First-principles data

1. ordered Sc3In0.25Al0.75 (#123): r²SCAN net moment 0.45 μB per atom
2. La9In5S21 (#146): r2SCAN shifted to the HSE06 gap onset of direct absorption at 1 per μm 3.27 eV, calculated onset above band gap 0.43 eV, onset of direct absorption at 10 per μm 3.77 eV, direct absorption at 589 nm 0.00 per μm, efficiency of an ideal solar cell 0.5 μm thick by direct absorption 2.4 %
3. MgPd6In8 (R-3): r²SCAN elastic constant (C11) 151 GPa, elastic constant (C12) 76.2 GPa, elastic constant (C13) 68.4 GPa, elastic constant (C33) 205 GPa, elastic constant (C44) 42.6 GPa, elastic constant (C14) -0.2 GPa
4. rhombohedral lanthanum gallate (#167), -3% [0001] uniaxial strain, lateral dimensions fixed: HSE06 calculated band gap 5.71 eV [experiment: unstrained LaGaO3 (Pnma): band gap = 4.4 eV]
5. C14H24CuN2O10S4 (#2): r2SCAN+rVV10 gap slope with pressure -9.7 meV/GPa, calculated gap slope with log volume 0.15 eV, calculated least direct gap slope with log volume 0.10 eV, hydrostatic bulk modulus 15.7 GPa
6. C4H12N6O3 (#2): r2SCAN+rVV10 electrons per atom (filled shells, C 2p) 2.5, band centre from the valence band top (filled shells, C 2p) -5.43 eV, electrons per atom (filled shells, H 1s) 0.6, band centre from the valence band top (filled shells, H 1s) -6.17 eV, electrons per atom (filled shells, O 2p) 4.5, band centre from the valence band top (filled shells, O 2p) -3.31 eV
7. Ge9Te84S7 glass: r2SCAN+rVV10 (remark: a learned potential made the glass; this method failed its lab check; its conductivities tend to be low) Allen-Feldman thermal conductivity (600 K) 0.133 W/(m K)
8. Ti2V9Se16 (P-1): PBEsol volume 17.9 Å³ per atom